Simulation summary

Crystal  Symmetry  System  Functional  Remark  Result  lab value
trigonal Pt2HfS4Se2  No. 164  -  rev-vdW-DF2  -  formation energy -0.9 eV/atom  -
Cu2CaSnSe3S  Cm  -  DFT-r2SCAN  -  lowest zone-center optical phonon frequency (negative if imaginary) 44.13 1/cm  -
tetragonal Hf-Ag-Au compound Hf2Ag3Au  No. 99  -  DFT-r2SCAN  -  DOS at the Fermi level 0.31 per eV per atom  -
monoclinic Al4CoB2O10  No. 14  -  r²SCAN+U  -  modulus of rigidity 147 GPa; modulus of elasticity 363 GPa; Poisson ratio (ν) 0.24; ρ_calc 4.08 g/cm3; bulk modulus of elasticity 232 GPa; A^U 0.05  -
cassiterite (tin dioxide)  -  Nb-N pair (Nb_Sn–N_O)  DFT-HSE06  N_O–Nb_Sn(+6) may not be converged; the host may rearrange around N_O–Nb_Sn(+6); N_O(+5) can rearrange into a lower defect; N_O(+5) may not be converged; the host may rearrange around N_O(+5)  association energy for Fermi level at the valence band maximum (isolated defects minus complex) -0.27 eV  -
rhombohedral Ca2AuP (calcium gold phosphide)  No. 160  -  N12  -  B0 40 GPa  -
ScSbO3  C2/c  -  DFT-r2SCAN  -  convex hull distance ΔE_hull 74 meV atom⁻¹; E_coh 5.58 eV/atom; ρ_calc 5.12 g/cm3; formation energy per atom including spin-orbit coupling -2.551 eV/atom  -
orthorhombic Rh-Pt-Zn compound RhPtZn6  No. 69  -  DFT-r2SCAN  -  principal component of the electric field gradient at the rhodium site -4.64 ×10²¹ V/m²; asymmetry parameter η of the Rh EFG tensor 0.86  -
rock salt zinc sulfide  -  starting from the R-3m structure  DFT-r2SCAN  -  cell volume per atom 16 A^3/atom  ZnS (4-layer polytype, P63mc): volume = 19.81 Å³/atom (diffraction)
tetragonal ZnBeGe2As4  No. 121  at T = 300 K  DFT-r2SCAN  -  phonon frequency below which 50% of the heat is carried 53 1/cm; phonon frequency below which 90% of the heat is carried 110 1/cm  -
triclinic SnMgLi2Se3S  No. 1  -  DFT-r2SCAN  -  lowest zone-center optical phonon frequency (negative if imaginary) 75.52 1/cm; average electronic part of the relative permittivity 4.700; isotropically averaged refractive index n(λ → ∞) 2.168  -
orthorhombic PrFeO3 (praseodymium iron oxide)  No. 62  -  r²SCAN+U  -  B0 180 GPa  -
orthorhombic SiSSe  No. 46  +2% (010) biaxial strain, out-of-plane dimension fixed  rVV10  doubtful: it relaxed to a cell whose proportions differ from the given one's by over 8%; without LO-TO splitting  highest-frequency Γ mode without LO–TO splitting 538 1/cm  -
triclinic CuS2C2O6F6  No. 2  2D sheet, 1-layer-thick film  r²SCAN+D3(BJ)  -  surface ionization energy 6.9 eV  -
corundum alumina  -  Be_i migration, q = +2  DFT-HSE06  -  migration barrier in all three dimensions 1.68 eV  -
HZO  No. 7  Sc-La pair (Sc_Hf–La_Hf), atomically ordered alloy  DFT-r2SCAN  the host may rearrange around La_Hf–Sc_Hf(+2); the host may rearrange around La_Hf(+1); the host may rearrange around Sc_Hf(+1)  association energy for (La_Hf-Sc_Hf)^•• from La_Hf^• + Sc_Hf^• (isolated defects minus complex) 0.58 eV  -